We ran DFT-r2SCAN on gamma-Ca2SiO4 [Pnma] and found that its mean atomic volume Vat (T = 300 K) is 13.87 Å³ per atom, its crystal density (300 K) is 2.95 g cm⁻³ and its static bulk modulus B0 is 97 GPa. Measurements on it find a volume of 13.72 Å³/atom (diffraction) and a density of 2.97 g/cm³ (γ (olivine structure), 293 K). Measurements on Ca2SiO4 (P21/c) find a bulk modulus of 103 GPa (powder).